Calculated properties

Formula & Space group & Functional & Remark & Result & experiment \\
\hline
Sr$_4$N$_2$HBr & R$\bar{3}$m, No. 166 & DFT-r2SCAN & - & highest phonon frequency 823 cm-1; highest longitudinal phonon frequency at gamma 823 cm-1; mean phonon frequency 231 cm-1; Debye temperature of the mean phonon frequency 443 K; widest phonon gap 42 cm-1; zero point energy 43.0 meV/atom & - \\
LiDyS$_2$ & R$\bar{3}$m, No. 166 & DFT-r2SCAN & - & highest phonon frequency 360 cm-1; highest longitudinal phonon frequency at gamma 360 cm-1; mean phonon frequency 189 cm-1; Debye temperature of the mean phonon frequency 363 K; widest phonon gap 0 cm-1; zero point energy 35.2 meV/atom & - \\
ε-iron monosilicide & - & DFT-r2SCAN & - & highest phonon frequency 463 cm-1; mean phonon frequency 287 cm-1; Debye temperature of the mean phonon frequency 551 K; widest phonon gap 29 cm-1; zero point energy 53.4 meV/atom; isochoric specific heat at 298 K 0.502 J/(g K) & Debye temperature 680 K (single crystal, from elastic constants, from measured low-temperature elastic constants) \\
ZrNi$_4$Sn & F$\bar{4}$3m, No. 216 & DFT-r2SCAN & - & highest phonon frequency 347 cm-1; mean phonon frequency 168 cm-1; Debye temperature of the mean phonon frequency 323 K; widest phonon gap 12 cm-1; zero point energy 31.3 meV/atom; isochoric specific heat at 298 K 0.316 J/(g K) & - \\
LaCuSeS & P21/c & DFT-r2SCAN & - & highest phonon frequency 302 cm-1; highest longitudinal phonon frequency at gamma 302 cm-1; mean phonon frequency 148 cm-1; Debye temperature of the mean phonon frequency 284 K; widest phonon gap 15 cm-1; zero point energy 27.5 meV/atom & - \\
Hg3AsS4Br & P63mc & DFT-r2SCAN & - & highest phonon frequency 383 cm-1; mean phonon frequency 154 cm-1; Debye temperature of the mean phonon frequency 296 K; widest phonon gap 83 cm-1; zero point energy 28.7 meV/atom; isochoric specific heat at 298 K 0.237 J/(g K) & - \\
tetragonal tungsten bronze Ba$_3$Ta$_5$O$_{15}$ & - & DFT-r2SCAN & has imaginary modes; may be too low, without LO-TO splitting & highest phonon frequency 900 cm-1 & - \\
manganese aluminate spinel & - & r²SCAN+U & - & highest phonon frequency 798 cm-1; highest longitudinal phonon frequency at gamma 795 cm-1; mean phonon frequency 439 cm-1; Debye temperature of the mean phonon frequency 841 K; widest phonon gap 0 cm-1; zero point energy 81.6 meV/atom & - \\